Rb3Pa2UAs6 [C2/m] / HSE06 / calculated least direct gap: 1.43 eV
Ba₂BiInSe₅ [Cmc2₁], on the r2SCAN+rVV10 structure / G0W0 from PBE / calculated least direct gap: 2.17 eV
Eu(ClO₄)₃ [P6₃/m] / HSE06 / calculated least direct gap: 2.09 eV
Tl₂AgI₃ [R3̄] / HSE06 / calculated least direct gap: 3.29 eV / calculated band gap with spin-orbit coupling: 2.82 eV / calculated least direct gap with spin-orbit coupling: 3.02 eV
Cs₄PrDy₂BiSeS₇ [Cm] / HSE06 (remark: 4f levels left out) / calculated least direct gap: 3.22 eV
MgBr₂·6H₂O [C2/m] / r2SCAN+rVV10 / calculated least direct gap: 4.85 eV
RbMnO₄ [Pnma] / HSE06 / calculated least direct gap: 3.38 eV / calculated band gap with spin-orbit coupling: 3.35 eV
GaGeAsSe [P3m1] / r2SCAN+rVV10 / calculated least direct gap: 0.81 eV
GdAl3(BO3)4 [R32] / HSE06 / calculated least direct gap: 7.28 eV; vs expt.: optical gap 7.08 eV (UV transmission cut-off edge)
LiNb₃O₈ [P2₁/c] / GW (G0W0 from r2SCAN) / calculated least direct gap: 4.87 eV / quasiparticle weight at valence top: 0.74 / quasiparticle weight at conduction bottom: 0.78 / calculated band gap with spin-orbit coupling: 4.83 eV / calculated least direct gap with spin-orbit coupling: 4.86 eV; vs expt.: band gap 3.71 eV (powder, diffuse reflectance), band gap 3.76 eV (powder, diffuse reflectance)
Cs2LiGdBr6 [Fm-3m] / HSE06 / calculated least direct gap: 5.08 eV
Os₂Si₃ [Pbcn] / HSE06 / calculated least direct gap: 1.43 eV / calculated band gap with spin-orbit coupling: 1.34 eV / calculated least direct gap with spin-orbit coupling: 1.34 eV; vs expt.: band gap 2.3 eV (direct, approximate)